Simulation summary

rhombohedral Sn3GeS4 (R3) | r2SCANh | calculated smallest direct band-gap energy E_g,dir: 2.24 eV | calculated electronic band gap E_g with SOC included: 2.17 eV | crystal density: 4.33 g cm⁻³ | decomposition energy (negative if stable): 61 meV per atom [measured: Ge0.25Sn0.75S (Pnma): smallest direct gap = 1.31 eV (nanostructure, diffuse reflectance), band gap = 1.27 eV (nanostructure, diffuse reflectance)]